We ran r²SCAN+rVV10 on SiSeF₈ (P-1) and found that its cell volume per atom is 13 Å³ per atom. When ZnSnWSe₅ (P-1) is calculated with r²SCAN+rVV10, the cell volume per atom is 24 Å³ per atom. When Rh (metallic rhodium) (R-3m) (external pressure of 3 GPa) is calculated with r2SCAN, the cell volume per atom is 14 Å³ per atom. Experimentally, Rh (Fm-3m) at ambient pressure has a volume of 13.75 Å³/atom (diffraction). When C₁₃H₁₁ClCuN₃ (Cmc2₁) is calculated with r²SCAN+rVV10, the cell volume per atom is 10 Å³ per atom. When CaAl₂TiN₄ (Pc) is calculated with HSE06, the cell volume per atom is 12 Å³ per atom. We ran PET-MAD-S 1.6 (machine-learned potential) on La₈PtAu₂ (C2/m) and found that its cell volume per atom is 30 Å³ per atom. We ran r²SCAN+rVV10 on K2CaZrTe4 (P2/m) and found that its cell volume per atom is 34 Å³ per atom. When BaMgAu₂Sn (I-4m2) is calculated with HISS, the cell volume per atom is 26 Å³ per atom. When TlPuSe4 (P4/nbm) is calculated with r²SCAN+rVV10, the cell volume per atom is 27 Å³ per atom. We ran HSE06 on La₃Zn₂ (I4/mmm) and found that its cell volume per atom is 30 Å³ per atom. When Bi₂CuAlS₅ (Pnma) is calculated with r²SCAN+rVV10, the cell volume per atom is 22 Å³ per atom. We ran r2SCAN on Ca₂Pd₃Ga (R-3m) and found that its cell volume per atom is 19 Å³ per atom. We ran r²SCAN+U on In₂AlCrO₆ (R3) and found that its cell volume per atom is 11 Å³ per atom. We ran r2SCAN on FrTl₂NbS₄ (I-42m) and found that its cell volume per atom is 33 Å³ per atom. When ZrNbGe2Sb2 (P4mm) (-1% biaxial strain in the (001) plane) is calculated with MACE-MPA-0 (machine-learned potential), the cell volume per atom is 20 Å³ per atom. We ran r2SCAN on TmCu₃I₃Br₃ (P-31m) and found that its cell volume per atom is 31 Å³ per atom.